{"compound": "CsKZn2As2", "space_group": "P-3m1", "system": "wavelength: 630, thickness: 600, diameter: 10, bias: 0.5, gap: HSE06, bands: semilocal", "method": "HSE06, with r2SCAN's spin-orbit correction", "computed photodiode band gap [eV]": 1.10}
{"compound": "tetragonal BaFe2PAs", "space_group": "#107", "system": "-1.5% strain applied along the [100] axis", "method": "WC", "density of electronic states g(E) within roughly 0.2 eV on either side of the Fermi level [states/eV per atom]": 0.610}
{"compound": "rhombohedral monostrontium ruthenate", "space_group": "#167", "method": "r²SCAN", "interband contribution to ε_2 at 3 eV": 5.9, "interband contribution to ε_2 at 5 eV": 2.9}
{"compound": "orthorhombic YScAl2O6", "space_group": "#31", "method": "r²SCAN", "modulus of rigidity (G) [GPa]": 126, "tensile modulus [GPa]": 317}
{"compound": "TlAg2RuCl6", "space_group": "R-3", "method": "r2SCAN+rVV10", "convex hull distance ΔE_hull [meV atom⁻¹]": 60, "cohesive energy per atom [eV atom⁻¹]": 3.13, "ρ [g/cm^3]": 4.73, "E_form (SOC) [eV atom⁻¹]": -0.786}
{"compound": "Zr5Al2Te2", "space_group": "Cmce", "method": "r²SCAN", "interband contribution to ε_2 at 3 eV": 11, "interband contribution to ε_2 at 5 eV": 8.9}
{"compound": "ZrGe2O6", "system": "(10-11) surface slab, film thickness ~12 Å, plane indexed on the ordered lattice", "method": "DFT-LDA", "computed energy band gap [eV]": 2.97}
{"compound": "LiNbO3-type MgTiO3", "space_group": "R3c", "system": "+2% uniaxial strain along [11-20]", "method": "GGA-PBEsol", "mean atomic volume [Å^3/atom]": 10.2, "measured": "unstrained MgTiO3 (R-3): volume 10.26 Å³/atom (diffraction)"}
{"compound": "tetragonal InCuHgSiS4", "space_group": "#82", "system": "at the lattice parameters of AgCuHgSiS4", "method": "HISS", "remark": "doubtful", "computed minimum direct band gap [eV]": 1.335}
{"compound": "tetragonal double perovskite barium holmium tantalate", "system": "holes", "method": "HSE", "600 K Seebeck coefficient when doped to 1e+18 carriers per cubic centimeter [μV K⁻¹]": 830, "600 K Seebeck coefficient when doped to 1e+19 carriers per cubic centimeter [μV K⁻¹]": 632, "600 K Seebeck coefficient when doped to 1e+20 carriers per cubic centimeter [μV K⁻¹]": 433, "600 K Seebeck coefficient when doped to 1e+21 carriers per cubic centimeter [μV K⁻¹]": 236}
{"compound": "monoclinic InAlTe3", "space_group": "#9", "system": "V_Te defect, position 4a, x/a = 0.39, y/b = 0.43, z/c = 0.65", "method": "HSE", "remark": "further charges may be stable", "transition level (0/+2) above E_v [eV]": 0.03, "transition level (0/+2) below E_c [eV]": 1.57, "acceptor level (-1/0) above E_v [eV]": 1.49, "acceptor level (-1/0) below E_c [eV]": 0.12, "double acceptor level (-2/-1) above E_v [eV]": 1.59, "double acceptor level (-2/-1) below E_c [eV]": 0.01}
{"compound": "CdAl4O7", "space_group": "C2/c", "system": "at 600 K", "method": "r²SCAN", "phonon thermal conductivity along the a axis [W m⁻¹ K⁻¹]": 4.1, "LTC along the b-axis [W m⁻¹ K⁻¹]": 4.0, "lattice thermal conductivity κ_l in the c direction [W m⁻¹ K⁻¹]": 5.5}